First-principles data

* As4BaGa2MgSr in Cm: DFT-PBEsol average volume per atom 24.1 Å3/atom
* La3SbTe2 in Immm: r2SCAN+rVV10 average volume per atom 34.1 Å3/atom
* Ge2AlTaO6 in R-3, R-3 order with 0% unlike pairs: rev-vdW-DF2 average volume per atom 12.7 Å3/atom
* Heusler Ag2ErIn: PET-OMat-S (machine-learned potential) average volume per atom 21.0 Å3/atom; vs experiment: volume 20.37 Å³/atom (diffraction)
* B2Ni in P63/mmc: DFT (r2SCAN) average volume per atom 8.0 Å3/atom
* BaCuO2SeSr in I4/mmm, +1% (001) biaxial strain: DFT (r2SCAN) average volume per atom 19.3 Å3/atom
* CuO5Sc3 in P21/m: DFT (r2SCAN) average volume per atom 12.5 Å3/atom
* Ag5CaIn in I-4m2: hybrid DFT (HSE06) average volume per atom 20.7 Å3/atom
* Ir2WZn in P4/mmm: DFT (r2SCAN) average volume per atom 14.3 Å3/atom
* CS2 in Pbcn, at 1 GPa: optB88-vdW average volume per atom 23.4 Å3/atom
* K4O7Ta2 in C2/m: DFT (r2SCAN) average volume per atom 19.6 Å3/atom
* Ca2TbMgMn3As3O3 in P4/nmm: DFT (r2SCAN) average volume per atom 16.8 Å3/atom